Calculated properties

According to DFT (r2SCAN), Ti3GeC2 MAX phase (remark: metallic, and in good metals electrons carry most of the heat) has an electronic thermal conductivity by Wiedemann Franz at 300 K of 43 W/(m K), a bulk over shear modulus of 1.37, a longitudinal sound speed of 8.28 km/s, a transverse sound speed of 5.04 km/s, a mean sound speed of 5.57 km/s, a Debye temperature of 718 K and a minimum lattice thermal conductivity of 1.9 W/(m K). In experiments on it, the longitudinal speed of sound is 8.23 km/s (polycrystal, 96% dense, ultrasonic pulse-echo), the transverse speed of sound is 5.06 km/s (at room temperature, by ultrasonic pulse echo, on a polycrystal) and the Debye temperature is 485 K (312 MAX phase, diffraction).
At the DFT (r2SCAN) level, MgTi4GaN2 (P-6m2) shows a permittivity at 633 nm (ε1) of 2.8 and a permittivity at 633 nm (ε2) of 19.
According to DFT (PBEsol), a zirconium atom occupying a calcium lattice site in In3RhCa2 (R-3m, No. 166) (1 in 8) has a density of states within about 0.4 eV of the Fermi level of 0.575 states/eV per atom.
At the DFT (r2SCAN) level, Ag4SrBa3 (Pm, No. 6) shows a resistivity times mean free path along worst axis of 33.6 ×10⁻¹⁶ Ω m².